DFT (r2SCAN) gives triclinic CuGa7Si8O28 (P1, no. 1) a shear elastic modulus of 69 GPa and a Young's modulus (Y) of 176 GPa. r2SCAN+rVV10 gives trigonal TlHgIrCl6 (P312, no. 149) a 6s orbital population per Tl atom (occupied states) of 2.0, a centre of gravity of the occupied Tl 6s states with respect to the top of the valence band of -3.70 eV, a 6p orbital population per Tl atom (occupied states) of 0.7, a 5d orbital population per Hg atom (occupied states) of 10, a centre of gravity of the occupied Hg 5d states with respect to the top of the valence band of -6.08 eV and a 5d orbital population per Ir atom (occupied states) of 7.4. DFT (r2SCAN) gives Ni4CuAl5 (P4/mmm) a heat of formation of -0.59 eV/atom. phonons alone in r2SCAN, at 300 K predicts that trigonal Mo2C (P-31m, no. 162) has an electron λ_mfp (300 K, r2SCAN, any SOC correction applied) of 2.2 nm and a phonon contribution to the electrical resistivity at room temperature at the r2SCAN level, with any spin-orbit coupling (SOC) correction included of 48.68 μΩ cm. DFT (r2SCAN) gives orthorhombic Cs2FeO4 (Pnma, no. 62) a shear elastic modulus of 12 GPa and a Young's modulus (Y) of 32 GPa. Experiment gives Cu2CdSiS4 (Pmn21) a density of 4.27 g/cm³ (orthorhombic, X-ray density). hybrid DFT (HSE06) gives Cu2CdSiS4 (Pmn21) a ρ of 4.22 g/cm³ and an energy above the lowest-energy combination of other phases of -31 meV per atom. r2SCAN+rVV10 predicts that monoclinic TlSnBr2F (P2_1/m, no. 11) has an electric field gradient V_zz at Tl of 4.46 ×10²¹ V/m², an asymmetry parameter of the electric field gradient at Tl of 0.87, an electric field gradient V_zz at Sn of -15.1 ×10²¹ V/m², an asymmetry parameter of the electric field gradient at Sn of 0.18, an electric field gradient V_zz at F of 8.41 ×10²¹ V/m² and an asymmetry parameter of the electric field gradient at F of 0.02. DFT (r2SCAN) gives orthorhombic Ba2AuGa3 (Fmmm, no. 69) a bulk modulus K of 44 GPa. r2SCAN+rVV10 gives rhombohedral UHSBr (R3m, no. 160) a N_v at room temperature of 9.1e+20 cm^-3, a valence-band separation E_v1 − E_v2 within the VBM spin channel of 0.00 eV and an absolute VBM↑–VBM↓ separation of 1.47 eV. DFT (r2SCAN) predicts that orthorhombic PrPt (Pnma, no. 62) has a product of resistivity and electron mean free path along the least favourable axis of 26.0 ×10⁻¹⁶ Ω m². DFT (r2SCAN) gives orthorhombic Ir5In6 (Immm, no. 71) an Ir 5d PDOS at E_F (states/eV/Ir atom) of 0.43, an In 5s PDOS at E_F (states/eV/In atom) of 0.018 and an In 5p PDOS at E_F (states/eV/In atom) of 0.18. r2SCAN + SOC predicts that hole transport in trigonal Na2BaMg(PO4)2 (P-3, no. 147) has a Seebeck coefficient (1e+18 cm⁻³ doping, 300 K) of 784 uV/K, a Seebeck coefficient (1e+19 cm⁻³ doping, 300 K) of 586 uV/K, a Seebeck coefficient (1e+20 cm⁻³ doping, 300 K) of 389 uV/K and a Seebeck coefficient (1e+21 cm⁻³ doping, 300 K) of 201 uV/K. DFT (r2SCAN) gives rhombohedral MgGeN2 (R-3m, no. 166) (under uniaxial strain of +1% in the [1-100] direction) a strain energy E_s of 1.193 meV per atom and an axial stress under uniaxial loading (tensile positive) of 4.001 GPa. DFT (r2SCAN) gives cubic YMgAgZn (F-43m, no. 216) an elastic stiffness C11 of 97.2 GPa, an elastic stiffness C12 of 55.0 GPa and an elastic stiffness C44 of 39.0 GPa. DFT (r2SCAN) predicts that cubic MnFeCoSb (F-43m, no. 216) has a 5s orbital population per Sb atom (occupied states) of 1.5, an antimony 5s band centre (filled states only, Fermi level at zero) of -11.07 eV, a 5p orbital population per Sb atom (occupied states) of 3.7 and an antimony 5p band centre (filled states only, Fermi level at zero) of -5.05 eV. Experiment gives Ba2TiO4 (P21/c) a volume of 17.65 Å³/atom (diffraction). DFT (r2SCAN) gives beta-Ba2TiO4 an average linear thermal expansivity at room temperature of 11.4 ×10⁻⁶ K⁻¹, a fully quasi-harmonic thermal expansion coefficient at room temperature of 12.5 ×10⁻⁶ K⁻¹, a mean Gruneisen coefficient γ(300 K) of 1.22, a thermal pressure slope α_V·K_T at room temperature of 2.3 MPa/K, a volumetric expansion from zero-point vibrations relative to the static lattice of 0.55 % of volume and a volume V at room temperature of 18.00 A^3/atom. DFT (r2SCAN) gives orthorhombic VFe14Al (Cmmm, no. 65) a product of resistivity and electron mean free path along the least favourable axis of 15.4 ×10⁻¹⁶ Ω m² and a charge-current spin polarization P_j of 56 %. DFT (r2SCAN) gives orthorhombic MnRu5Ir6 (Cmmm, no. 65) an average volume per atom of 13.9 A^3/atom. r2SCAN+rVV10 gives (NH4)2SnF6 (P-3m1) an electric field gradient V_zz at F of 10.7 ×10²¹ V/m² and an asymmetry parameter of the electric field gradient at F of 0.02. DFT (r2SCAN) gives orthorhombic ordered In0.5Al0.5N (Pmc2_1, no. 26) (remark: signs depend on the cell's orientation) a piezoelectric coefficient d15 of 5.4 pC/N, a piezoelectric coefficient d24 of 5.2 pC/N, a piezoelectric coefficient d31 of 2.4 pC/N, a piezoelectric coefficient d32 of 3.0 pC/N and a piezoelectric coefficient d33 of -5.2 pC/N. HSE06 + SOC gives hole transport in tetragonal Cu2WSe4 (P-42m, no. 111) a peak thermoelectric power factor per relaxation time at room temperature for a thermopower magnitude of 100 μV/K or more of 15 ×10¹⁰ W/(m K² s). DFT (r2SCAN) gives hexagonal ScMgB4 (P6/mmm, no. 191) a heat of formation of -0.54 eV/atom. DFT (r2SCAN) predicts that a neutral Ni vacancy in D019 ZrNi3 (P63/mmc) (Ni-rich) has an unrelaxed E_form of 1.75 eV and a Δμ_tot of 0.0 μB. DFT-PBEsol gives monoclinic KNaCdS2 (P2/c, no. 13) a lowest ω_opt(Γ) (< 0 if imaginary) of -81.38 cm⁻¹, a mean clamped-ion dielectric constant of 3.556 and a n_∞ (orientational average) of 1.886. DFT (r2SCAN) gives a tetragonal PrMn2Si2(105) slab (I4/mmm, no. 139) a WF of 3.58 eV. r2SCAN + SOC predicts that n-type carriers in monoclinic Ag2CdSiTe3S (Cm, no. 8) (remark: The undoped crystal's own electrons and holes change the coefficient by 10 μV/K or more up to 10¹⁸ per cm³ at 900 K, and the second set's often at heavier doping and lower temperature too. Those values hang on the gap, and on giving electrons and holes the same relaxation time. r2SCAN usually makes a gap too narrow. HSE06 gives these bands a gap of 1.13 eV) has a Seebeck coefficient (1e+18 cm⁻³ doping, 300 K) of -245 uV/K, a Seebeck coefficient (1e+19 cm⁻³ doping, 300 K) of -92 uV/K and a Seebeck coefficient (1e+20 cm⁻³ doping, 300 K) of -48 uV/K. DFT-PBEsol gives rhombohedral MgHfN2 (R-3m, no. 166) an average volume per atom of 11.0 A^3/atom. hybrid DFT (HSE06) gives monoclinic LiErP4O12 (C2/c, no. 15) (remark: 4f levels left out) a calculated smallest valence-to-conduction band separation at the same k-point of 8.11 eV. r2SCAN+rVV10 predicts that C7H5ON (P-1) has a CBM effective mass of 1.90 m_0. DFT (r2SCAN) gives orthorhombic Ni5IrZn6 (Cmmm, no. 65) an electronic density of states at the Fermi level N(E_F) of 0.42 per eV per atom. HSE06+D3(BJ) gives ZrMo2Se8 (P-3m1) a calculated smallest direct gap of 0.700 eV. hybrid DFT (HSE06) predicts that KTl2TmF6 (P21/c) (remark: 4f levels left out) has a calculated electronic band gap of 5.75 eV.